Simulation summary

At the HSE06 hybrid DFT level, FrNa2PS4 in I-42m shows a calculated band gap of 3.7 eV.

At the r2SCAN meta-GGA level, BeNaAs in P63/mmc (-2% isotropic strain within the (10-10) plane) shows a calculated band gap of 1.5 eV.

At the HSE06 hybrid DFT level, FeMoGe in F-43m shows a calculated band gap of 0.6 eV.

According to M05, C6H10Cl4N4Pt in P-1 (at 1.5 GPa) has a calculated band gap of 5.2 eV.

At the GW (G₀W₀@HSE06) level, ordered InSb0.5As0.5 in I-42d shows a calculated band gap of 0.3 eV. Experiment gives InSb0.5As0.5 (alloy, zinc blende, F-43m) a band gap of 0.11 eV (film, 5 K, magneto-infrared transmission).

At the HSE06 hybrid DFT level, Eu3PbI8 in P3m1 shows a calculated band gap of 2.2 eV.

At the MS0 level, ordered Mg0.6Zn0.4 in Immm shows a calculated band gap of 0.0 eV.

At the r2SCAN meta-GGA level, Sc4CTe2Se in P2/m shows a calculated band gap of 0.0 eV.

According to HSE06 hybrid DFT, AlBNP in Pmc21 (+3% (001) biaxial strain, out-of-plane dimension fixed) has a calculated band gap of 1.3 eV.

According to HSE06+D3, ZrTeSe4 in C2/m (+3% (100) biaxial strain, out-of-plane dimension fixed) has a calculated band gap of 1.0 eV.

According to HSE06 hybrid DFT, OsNa3K2O6 in C2/m has a calculated band gap of 1.5 eV.

According to HSE06 hybrid DFT, EuAt2 in P-3m1 has a calculated band gap of 3.0 eV.

According to HSE06 hybrid DFT, UTe4Br5 in P-1 has a calculated band gap of 1.9 eV.

At the HSE06 hybrid DFT level, C36H30N4 in P-1 shows a calculated band gap of 1.0 eV.

At the HISS level, Au3N in Pm-3m shows a calculated band gap of 1.5 eV.

At the HSEsol level, ordered Mg0.75Zn0.25O in Pm-3m (under 20 GPa pressure) shows a calculated band gap of 4.7 eV.

At the HSE06 hybrid DFT level, C8H7NS in P21 shows a calculated band gap of 4.5 eV.

According to DSH, PtHfS3Se in Cm has a calculated band gap of 1.1 eV.

At the HSE06 hybrid DFT level, Cu3Ga2Se6O18 in P21/c shows a calculated band gap of 3.4 eV.

According to HSE06 hybrid DFT, MgBeGe2P4 in I-4 has a calculated band gap of 2.0 eV.

At the r2SCAN+rVV10 level, KLiSe in P4/nmm shows a calculated band gap of 3.2 eV.

At the DFT (PBEsol) level, InGa2AlAs4 in R3m (on the lattice of InGa2AlP4) shows a calculated band gap of 0.8 eV.

According to DFT (PBEsol), Ti4TaRu3Al2 in P4mm has a calculated band gap of 0.0 eV.

According to DSH, MgAsP in C222 has a calculated band gap of 1.8 eV.

According to HSE06 hybrid DFT, C6H6ONBr in P21 has a calculated band gap of 4.8 eV.

According to PBEsol+DMFT, AuNi2CuN in P4/mmm has a calculated band gap of 0.0 eV.

According to HSE06 hybrid DFT, AlY2Mg in Fm-3m has a calculated band gap of 0.0 eV.

According to HSE06 hybrid DFT, V2Co2O7 in C2/m has a calculated band gap of 2.6 eV.

At the BLYP level, Sc4AlSiNO8 in P21/c (on the lattice of Y4AlSiNO8) shows a calculated band gap of 3.5 eV.

At the r2SCAN meta-GGA level, NiZr8Hf2Sb5 in I422 shows a calculated band gap of 0.0 eV.

According to HSE06+D3(BJ), SiTe2 in Ibam (+1.5% isotropic strain within the (001) plane) has a calculated band gap of 0.4 eV.

According to PBEsol+SOC, KSbTe2 in P4mm has a calculated band gap of 0.0 eV.